DFT results

| Compound | Space group | System | Method | Remark | Result | observed |
|---|---|---|---|---|---|---|
| La3Pt2CuIn3 intermetallic | #189 | - | DFT-r2SCAN | - | C11 121 GPa; C12 53.1 GPa; C13 73.4 GPa; C33 122 GPa; C44 48.9 GPa | - |
| NaPaCl14 | P1 | - | r2SCAN+rVV10 | - | heat of formation -1.16 eV/atom | - |
| ordered Rb0.25K0.5Na2.25Bi | #123 | - | r2SCAN+rVV10 | - | total magnetic moment per atom 0.00 Bohr magnetons per atom | - |
| Dy2(SO3)2(SO4)·2H2O | #15 | - | DFT-HSE06 | 4f levels left out | calculated Eg (direct) 6.88 eV | - |
| Y9Mg4Co | P63/mmc | - | DFT-r2SCAN | - | μ_Co -0.42 Bohr magnetons | - |
| ordered BaTe0.5Se2.5 | #8 | - | r2SCAN+rVV10 | - | principal component of the electric field gradient at the tellurium site -81.0 ×10²¹ V/m²; asymmetry parameter η of the Te EFG tensor 0.22 | - |
| gold gallium selenide (AuGa2Se4) | #111 | neutral gold monovacancy, 28-atom cell, from the pure elements | PET-MAD-S 1.6 (machine-learned potential) | - | ΔEf -0.15 eV | - |
| BaZrGe3O9 | #188 | - | DFT-r2SCAN | - | hull distance 12 meV atom⁻¹; cohesion energy 5.69 eV/atom; mass density 4.47 g/cm³ | - |
| SrAu4Sb | F-43m | - | DFT-r2SCAN | - | smallest gold–gold separation d_min 2.84 Å; minimum Au–Sb interatomic distance 3.33 Å; minimum Sr–Au interatomic distance 3.33 Å | - |
| C14H4N4O2S2 | #14 | - | r2SCAN+rVV10 | - | a-axis hole effective mass 2.0 m0; mh* (⊥ ab plane) 7.5 m0; effective hole mass parallel to b 9.3 m0 | - |
| francium gallium oxide (FrGaO2) | #122 | - | DFT-HSE06 | - | calculated direct band gap 4.520 eV | - |
| tantalum zirconium titanium nitride (TaZr2TiN4) | #25 | - | MS2 | - | electronic density of states near the Fermi level (within about 0.2 eV) 0.384 states/eV per atom | - |
| B2 MnNi | #221 | - | DFT-r2SCAN | - | square root of the per-axis mean-square displacement (MSD) of Mn at 0 K 0.040 Å; square root of the per-axis mean-square displacement (MSD) of Ni at 0 K 0.040 Å | - |
| β-Ga1.5In0.5O3/β-Ga1.75In0.25O3 heterojunction on β-Ga1.5In0.5O3(010) | - | - | a dielectric-dependent hybrid with spin–orbit coupling | this method failed a lab check: barrier for holes | valence band offset Ev(first layer) − Ev(second layer) 0.0163 eV | - |
| hexagonal ZnTe | #186 | - | DFT-HSE06 | - | calculated energy band gap 2.35 eV | ZnTe (P63mc): band gap 2.3 eV (nanostructure, micro-photoluminescence of single nanowires at room temperature) |
| AgSbF6 | #148 | - | r2SCAN with spin–orbit coupling | - | spin splitting of the valence band 0.00 meV; α (VB spin splitting) 0.00 eV Å; spin splitting of the conduction band 0.00 meV; CB spin-splitting coefficient α 0.00 eV Å | - |
| orthorhombic Ti3B4(001)/tetragonal ZnF2(110) | - | - | r2SCAN+rVV10 | this method failed a lab check: work of separation | interface separation energy 1.58 J m⁻² | - |
| Ba3SrSi2O8 | P-3m1 | holes | r2SCAN with spin–orbit coupling | - | maximum PF/τ at 300 K 15 ×10¹⁰ W/(m K² s); maximum PF/τ at 600 K 20 ×10¹⁰ W/(m K² s); maximum PF/τ at 900 K 20 ×10¹⁰ W/(m K² s) | - |
| rubidium gold oxide (Rb7Au5O2) | #71 | n-type carriers | r2SCAN with spin–orbit coupling | The undoped crystal's own electrons and holes change the coefficient by 10 μV/K or more up to 10¹⁸ per cm³ at 900 K, and the second set's often at heavier doping and lower temperature too. Those values hang on the gap, and on giving electrons and holes the same relaxation time. r2SCAN usually makes a gap too narrow | maximum power factor per unit relaxation time (PF/τ) for Seebeck magnitudes ≥ 100 μV/K at 300 K 2.9 ×10¹⁰ W/(m K² s); maximum power factor per unit relaxation time (PF/τ) for Seebeck magnitudes ≥ 100 μV/K at 600 K 14 ×10¹⁰ W/(m K² s) | - |
| NH4ZnBr3 | #1 | - | r2SCAN+rVV10 | - | electron effective mass along a direction 19° from [001] 0.38 m0; me* (12° from [110]) 0.41 m0; me* (30° from [1−10]) 0.42 m0 | - |
| TaRh5In4 intermetallic | #123 | - | DFT-r2SCAN | - | spectral reflectance R(λ) at 450 nm 45 %; spectral reflectance R(λ) at 550 nm 49 %; spectral reflectance R(λ) at 633 nm 50 %; spectral reflectance R(λ) at 650 nm 51 % | - |
| CSe2 | Pa-3 | - | vdW-DF2 | - | mean atomic volume 20.4 A^3/atom | - |
| scandium platinum telluride (Sc6PtTe2) | #189 | - | DFT-r2SCAN | - | calculated energy band gap 0.00 eV | - |
| HfZr2Ni4Bi2Sb2 | #121 | at 600 K | DFT-r2SCAN | - | median phonon mean free path for heat conduction 39 nm; thermal-conductivity-weighted median phonon group velocity 2.4 km/s; median phonon lifetime (heat-carrying modes) 12 ps | - |
| filled skutterudite NdRu4P12 | - | - | DFT-r2SCAN | - | volume-normalised absorption cross-section of a small spherical particle in water over 400–700 nm 5.3 μm²/μm³; volume-normalised absorption cross-section of a small spherical particle in water over 700–1350 nm 1.6 μm²/μm³ | - |
| lanthanum copper oxide (LaCu2O4) | #88 | - | DFT-HSE06 | - | calculated energy band gap 0.00 eV | - |
| Mg3Rh2Si | Fd-3m | - | DFT-r2SCAN | - | 4d-projected local density of states at the Fermi level per eV per rhodium atom 0.61; 3p-projected local density of states at the Fermi level per eV per silicon atom 0.51 | - |
| ordered Al0.6Ga0.2In0.2N | #44 | - | HSEsol+SOC | - | calculated direct band gap 3.829 eV | - |
| cesium strontium chromium bromide (Cs3SrCr2Br9) | #164 | - | r2SCAN+U+rVV10 | - | magnitude of the Cr quadrupole coupling constant 0.162 MHz; highest ν_NQR(Cr) 0.081 MHz | - |
| MgZnSn2As4 | I-4 | - | r2SCAN+rVV10 | - | incompressibility 60 GPa | - |
| NaLaNiWO6 | #11 | (100) face, terminated by 2 O over O and Na, from the bulk band edges | r2SCAN+U | - | conduction band minimum below the vacuum level 2.79 eV | - |
| ordered AgIn0.5Ga0.5Te2 | #82 | antisite indium on the silver sublattice, site 2a at 0 0 0 | DFT-HSE06 | further charges may be stable | (2+/0) thermodynamic transition level above the valence band edge 0.90 eV; (2+/0) thermodynamic transition level below the conduction band edge 0.23 eV | - |